When monoclinic AsTe4V [C2/m, #12] is calculated with r²SCAN+rVV10, the net spin moment is 0.2 μB/atom.
When RuFe2ZnC [P4/mmm] (+3.6% uniaxial strain along [001]) is calculated with PBEsol, the net spin moment is 0.8 μB/atom.
When monoclinic Ba3O6Ta [C2/m, #12] is calculated with r2SCAN, the net spin moment is 0.1 μB/atom.
When rhombohedral Co2SnTi2 [R-3m, #166] is calculated with r2SCAN, the net spin moment is 0.2 μB/atom.
When MnPt3 (Pm-3m) is measured, the net moment is 1.01 μB/atom (give or take 0.08, on a bulk sample). We ran WC on L12 MnPt3 [Pm-3m, #221] and found that its net spin moment is 1.1 μB/atom.
When orthorhombic P3Re2RuZn2 [Pnma, #62] is calculated with r²SCAN+rVV10, the net spin moment is 0.0 μB/atom.
When rhombohedral CaMn2O6Sn [R3, #146] is calculated with r²SCAN+U, the net spin moment is 0.8 μB/atom.
We ran r2SCAN on rhombohedral Co7Mn2Sc3 [R-3m, #166] and found that its net spin moment is 1.3 μB/atom.
When tetragonal Cu2HgS4Si [I-4, #82] is calculated with HSE06, the net spin moment is 0.0 μB/atom.
When tetragonal CoSc2 [I4/mmm, #139] is calculated with r2SCAN, the net spin moment is 0.3 μB/atom.
When orthorhombic AlNiSiY2 [Imm2, #44] is calculated with r2SCAN, the net spin moment is 0.1 μB/atom.
When Al3SbO6 [P-3] is calculated with r²SCAN+rVV10, the net spin moment is 0.0 μB/atom.
We ran PBEsol on cubic Pt4RuTa [F-43m, #216] and found that its net spin moment is 0.2 μB/atom.
We ran r2SCAN on trigonal SbTe3Y4 [P-3m1, #164] and found that its net spin moment is 0.0 μB/atom.
We ran r²SCAN+U on AgNi3Fe2O4(BO3)2 [P2/m] (remark: the magnetic order is undecided) and found that its net spin moment is 0.3 μB/atom.
When tetragonal LaMg2Sc [P4/mmm, #123] is calculated with r2SCAN, the net spin moment is 0.0 μB/atom.
We ran r²SCAN+U on K2CeAcO4 [P2/m] and found that its net spin moment is 0.0 μB/atom.
When tetragonal Cu4Pd15Rh [P4/mmm, #123] is calculated with r2SCAN, the net spin moment is 0.2 μB/atom.
When Mn2NiN [P63/mmc] is calculated with r2SCAN, the net spin moment is 0.0 μB/atom.
We ran r²SCAN+U on mullite-type Bi2Fe4O9 and found that its net spin moment is 0.0 μB/atom.
When orthorhombic GeO4Tc [Pmn21, #31] is calculated with HSE06, the net spin moment is 0.0 μB/atom.
When monoclinic Ag3La3Zn [C2/m, #12] is calculated with r2SCAN, the net spin moment is 0.1 μB/atom.
When cubic CrIr3 [Pm-3m, #221] (+3% axial strain along [111] at fixed cross-section) is calculated with optB86b-vdW, the net spin moment is 0.3 μB/atom.
We ran PBEsol on orthorhombic Al3As3Be2Te2 [Imm2, #44] and found that its net spin moment is 0.0 μB/atom.
We ran r²SCAN+rVV10 on Cd4Se3S [Pmn21] and found that its net spin moment is 0.0 μB/atom.
We ran r2SCAN on orthorhombic B2Co5Zr [Immm, #71] and found that its net spin moment is 0.7 μB/atom.
We ran r²SCAN+rVV10 on hexagonal Co4Ni3 [P63/m, #176] and found that its net spin moment is 1.3 μB/atom.
We ran r2SCAN on orthorhombic Ni4Ti11Zn9 [Cmmm, #65] and found that its net spin moment is 0.2 μB/atom.
We ran optB86b-vdW on hexagonal PtSnU [P-62m, #189] and found that its net spin moment is 0.9 μB/atom.
We ran r2SCAN on rhombohedral Ag3C2Ti3 [R-3m, #166] and found that its net spin moment is 0.0 μB/atom.
We ran r2SCAN on orthorhombic MnPt8 [Immm, #71] and found that its net spin moment is 0.0 μB/atom.
When fcc Sr is calculated with revPBE+D3, the net spin moment is 0.0 μB/atom.